First-principles data

Measurements on HfN (Fm-3m) find a volume of 11.53 Å³/atom (diffraction) and a formation enthalpy of -369.3 kJ/mol (298 K). We ran DFT (PBEsol) on rock salt hafnium nitride (compare: structure) and found that its volume V from the PBE functional revised for solids (PBEsol) is 11.40 A^3/atom and its PBEsol formation energy is -1.875 eV per atom.